DFT results

rhombohedral lead hafnium oxide PbHfO$_{3}$ (R$\bar{3}$, #148) | HSE06 hybrid DFT | computed minimum direct band gap: 4.89 eV [measured: PbHfO3 (perovskite, Pbam): band gap 3.4 eV (optical measurement)]
tetragonal silver zinc aluminum telluride AgZn$_{2}$AlTe$_{4}$ (I$\bar{4}$, #82) | HSE06 hybrid DFT | computed minimum direct band gap: 1.90 eV | computed band gap with SOC: 1.64 eV